formula  symmetry  system  method  remark  result  experiment
RhPt2Ge4  C2/m, #12  -  r²SCAN  -  spectral reflectance R(λ) at 450 nm 47 %; spectral reflectance R(λ) at 550 nm 54 %; spectral reflectance R(λ) at 633 nm 56 %; spectral reflectance R(λ) at 650 nm 56 %  -
CaZnGe  P6_3/mmc, #194  -  r²SCAN  -  D(EF) 0.095 per eV per atom  -
PaNS  P4/nmm  -  HSE06  -  calculated E_gap 0.65 eV  -
Rb3LuF6  C2/m, #12  Br on the F site (3-fold site), 1-in-18 replacement  r2SCAN+D3(BJ)-ATM  -  ΔE_sub 2.25 eV  -
Ga2TeSeS  Cc  -  r2SCAN+rVV10  -  Pugh ratio (K/G) 1.74; longitudinal elastic wave velocity (vl) 3.45 km s⁻¹; transverse acoustic velocity 1.97 km s⁻¹; average sound speed v_avg 2.19 km s⁻¹; T_Debye 219 K; minimum lattice thermal conductivity κ_min 0.46 W/mK  -
SrVO3–6H-SiC (000-1) interface  -  -  r2SCAN with HSE06 band edges  this method failed its lab check  φBn -0.15 eV; φBp 3.06 eV  -
Sr2AlO4  I4/mmm, #139  -  r²SCAN  -  mean Bader atomic volume of strontium 15.9 Å³; mean Bader atomic volume of aluminum 3.1 Å³; mean Bader atomic volume of oxygen 13.8 Å³  -
La2YFe9  R-3m, #166  -  r2SCAN+SOC  -  magnetocrystalline anisotropy energy -0.066 meV per magnetic atom; spin contribution to the magnetization 1.22 T  -
B  Pnnm, #58  -  r²SCAN  -  ΔHf 0.03 eV per atom  B (amorphous): formation enthalpy 0.9 kcal/mol, or 0.039 eV/atom (298.15 K, relative to beta crystalline boron)
Ca2LaSbO6  Pc  121Sb Mössbauer spectrum  r²SCAN  -  Sb isomer shift relative to InSb 8.23 mm/s; antimony nuclear quadrupole coupling e²Qq 1.07 mm/s; electric field gradient Vzz at Sb -2.43 ×10²¹ V/m²; Sb-site field-gradient asymmetry parameter 0.63  -
NiPdTe2  P-1, #2  -  r²SCAN  -  spectral reflectance R(λ) at 450 nm 42 %; spectral reflectance R(λ) at 550 nm 53 %; spectral reflectance R(λ) at 633 nm 60 %; spectral reflectance R(λ) at 650 nm 61 %  -
Na2Ga2Te3S  C2  -  r2SCAN+rVV10  -  mean Bader atomic volume of sodium 10.9 Å³; mean Bader atomic volume of gallium 16.3 Å³; mean Bader atomic volume of tellurium 49.4 Å³; mean Bader atomic volume of sulfur 35.5 Å³  -
Y4AuCSb  Cmcm  -  r²SCAN  -  interband ε2 at 0.5 eV 27; interband ε2 at 0.75 eV 24; interband ε2 at 1 eV 24; interband ε2 at 1.25 eV 18; interband ε2 at 1.5 eV 13; interband ε2 at 2 eV 12  -
Zr2AuIn  P4/mmm, #123  -  r²SCAN  metallic, and in good metals electrons carry most of the heat  Pugh ratio (K/G) 2.57; longitudinal elastic wave velocity (vl) 4.23 km s⁻¹; transverse acoustic velocity 2.14 km s⁻¹; average sound speed v_avg 2.40 km s⁻¹; T_Debye 260 K; minimum lattice thermal conductivity κ_min 0.63 W/mK  -
Ba2HFI2  P-4m2, #115  +0.8% uniaxial strain parallel to [110]  PBEsol  -  minimum optical phonon frequency ω_min at the Γ point (imaginary modes negative) 64.11 1/cm; mean high-frequency relative permittivity 4.369; long-wavelength refractive index n∞ averaged over polarisation directions 2.090  -
Mn5GeSi2  Amm2, #38  -  r²SCAN  -  magnetization M 1.79 μ_B/atom  -
Mg4NiBi  Immm, #71  -  r²SCAN  -  CIELAB lightness L* 83; CIE 1976 a* coordinate 0.00; b* value 0.00; C* 1  -
ScO  Pmmn, #59  -  r²SCAN  -  ħω_p 2.3 eV; Fermi velocity vF (rms) 0.37 ×10⁶ m/s; N(EF) for both spins 0.21 per eV per atom; λ 0.21; electron-phonon coupling parameter for transport 0.22; λtr-weighted median phonon energy 34 meV  -
Pb(SCN)2  C2/c, #15  -  r2SCAN+rVV10  -  stiffness coefficient c46 -3.4 GPa  -
Cu2InGaS4  I-4, #82  antisite In on the Cu sublattice, Wyckoff 2c, x = 0, y = 0.5, z = 0.25, in the chemical potential limit that most favors the defect  r2SCAN with HSE06 band edges  -  formation energy (charge +2, Fermi level at VBM) -0.67 eV; formation energy (charge 0, Fermi level at VBM) 1.93 eV; formation energy (charge -1, Fermi level at VBM) 4.04 eV; formation energy (charge -2, Fermi level at VBM) 6.05 eV  -
Fe4Pt  R-3m, #166  double counting: fixed, bands: pbesol, kelvin: 600  PBEsol+DMFT at 600 K with a fixed double counting  -  DMFT magnetic-ion character of the band-edge states (lesser of the two edge values, 0 if there is no gap or a broad band defines it) 0.00 %; mean persistent Fe moment (DMFT) 2.30 μ_B  -
ScCo2Ge2  I4/mmm  -  r²SCAN  -  Sc 3d orbital occupancy per atom 1.9; barycentre of the filled part of the Sc 3d band referenced to the Fermi energy -2.28 eV; Co 3d orbital occupancy per atom 8.0; barycentre of the filled part of the Co 3d band referenced to the Fermi energy -2.00 eV; Ge 4s orbital occupancy per atom 1.4; barycentre of the filled part of the Ge 4s band referenced to the Fermi energy -9.72 eV  -
Sn2SeS  Pmn2_1, #31  300 K  r2SCAN+rVV10  -  intragranular κ_lat along the a axis (grain size 100 nm) 2.4 W/mK; lattice thermal conductivity along the b axis within a single 100 nm grain 0.56 W/mK; κL along c in a single 100 nm grain 1.2 W/mK  -
USbTe  P4/nmm, #129  (100) facet, top layer USbTe, then USbTe  r2SCAN+rVV10  -  surface energy γ 1.06 J/m^2  -
BiIn2GaS6  P2_1/m, #11  Ho on the Bi site  r2SCAN+rVV10 with HSE06 band edges  further charges may be stable; 4f levels left out  (4+/0) transition level above the valence band 0.51 eV; (4+/0) transition level below the conduction band 2.21 eV  -
double perovskite Sr2NiReO6  -  -  r2SCAN+U  -  average volume per atom 12.2 Å^3/atom  volume 12.17 Å³/atom (diffraction)
Y4ZnSi3  Pmm2, #25  -  r²SCAN  -  incompressibility 84 GPa  -
Li4Zn4As3P  Cm, #8  -  r²SCAN  -  maximum zone-centre phonon frequency ω_max of the modelled cell 330.4 1/cm; LiZnAs–LiZnP mixing energy (P63mc endmembers as reference) 3.019 meV atom⁻¹  -
Th2AmAs3  Immm  -  r2SCAN+rVV10  -  Fermi-level density of states g(EF) in the presence of SOC 0.47 per eV per atom  -
ZrRhZn  Cmcm, #63  -  r²SCAN  -  interband ε2 at 3 eV 18; interband ε2 at 5 eV 11  -
SrCuF4  I4/mcm, #140  300 K  r²SCAN  -  lattice heat conductivity 3.7 W/mK; lattice thermal conductivity κ_pure of isotopically pure material 3.7 W/mK; lattice thermal conductivity at a grain size of 100 nm 2.7 W/mK; lattice contribution to the thermal diffusivity 1.4 mm²/s; CV per unit volume 2.55 MJ/(m³ K); heat-capacity-weighted relative anharmonic linewidth (% of phonon frequency) 3.9  -
HgAs2O6  P-31m, #162  -  r2SCAN+rVV10  -  mass density 7.25 g/cm³; energy above the convex hull of competing phases -71 meV atom⁻¹; atomisation energy per atom 3.87 eV per atom  -